First-principles data

## Na4IrSbO6 (C2, no. 5)
r2SCAN results
electron effective mass mn* (density of states): 0.49 mₑ
effective DOS Nc (T = 300 K): 8.7e+18 per cm³
ΔE to next CB: 1.41 eV
mh*: 8.2 mₑ
hole density-of-states effective mass: 11 mₑ
hole effective density of states (Nv) at room temperature: 9.4e+20 per cm³

## Ba3Zn4Ga2 (C2/m, no. 12)
r2SCAN results
mean Bader charge on barium atoms: 1.19 e
mean Bader charge on zinc atoms: -0.49 e
mean Bader charge on gallium atoms: -0.81 e

## SrAgO2 (C2/m, no. 12), Au substitutional on Ag (Au_Ag) (10-fold site), site fraction 1/6
r2SCAN results
substitution energy E_sub: 0.07 eV

## orthorhombic NbB (010) with a tetragonal MoSi2 (001) overlayer
r²SCAN+rVV10 results
work of separation W_sep: 4.57 J m-2
shortest interfacial contact distance: 2.33 Å
work function difference (film minus the substrate): 0.51 eV

## CuHgI3 (C2/m, no. 12)
r²SCAN+rVV10 results
number of 3d electrons per copper atom in filled states: 9.9
copper 3d band centre (filled states only, valence band top at zero): -1.43 eV
number of 5d electrons per mercury atom in filled states: 10
mercury 5d band centre (filled states only, valence band top at zero): -7.19 eV
number of 5p electrons per iodine atom in filled states: 5.4
iodine 5p band centre (filled states only, valence band top at zero): -2.78 eV

## Ta5S8 (C2/m)
r²SCAN+rVV10 results
plasma frequency ωp: 2.00 eV
vF,rms: 3.78 ×10⁵ m/s
ρλ: 49.0 ×10⁻¹⁶ Ω m²
lowest Drude plasma frequency: 1.10 eV
ħω_p (max): 2.36 eV
figure of merit ρλ along the optimal transport axis: 32.0 ×10⁻¹⁶ Ω m²

## Na3Dy2BiTe6 (C2/m)
r²SCAN+rVV10 shifted to the HSE06 gap results
static refractive index n(0): 2.86
ion-clamped dielectric constant: 8.17
n(589 nm): 3.28
Δn (long-wavelength limit): 0.204
birefringence at 589 nm: 0.349
photon energy hν at the 1 per micron onset of direct absorption: 2.80 eV

## RbLuYSbO6 (C2, no. 5)
r2SCAN results
magnetic moment per atom: 0.00 μB per atom

## ZrVS4 (Pc, no. 7)
SevenNet-l3i5 (machine-learned potential) results
remark: doubtful: it relaxed to a cell whose proportions differ from the given one's by over 8%
polycrystalline shear modulus in the Voigt-Reuss-Hill approximation: 31.68 GPa
Hill-averaged Young's modulus: 81.89 GPa
isotropic Poisson ratio (VRH): 0.292
polycrystalline longitudinal sound velocity: 5.130 km s⁻¹
polycrystalline transverse sound velocity: 2.779 km s⁻¹
Debye temperature ΘD from the average sound velocity: 350.7 K

## In0.5625Ga0.4375As0.1875P0.75Sb0.0625/In0.3125Al0.3125Ga0.375As on GaAs(110)
HSE06 with spin–orbit coupling results
conduction-band edge of the second layer above that of the first layer: 0.098 eV
valence-band edge of the first layer above that of the second layer: -0.080 eV
calculated energy gap of the first layer: 1.368 eV
calculated energy gap of the second layer: 1.386 eV

## orthorhombic SiP (Cmc2_1, no. 36)
HSE06+D3 results
calculated band gap: 1.54 eV
experimental value: band gap 1.71 eV

## VW3Se8 (P-6m2, no. 187)
r²SCAN+rVV10 results
V magnetic moment: 1.02 Bohr magnetons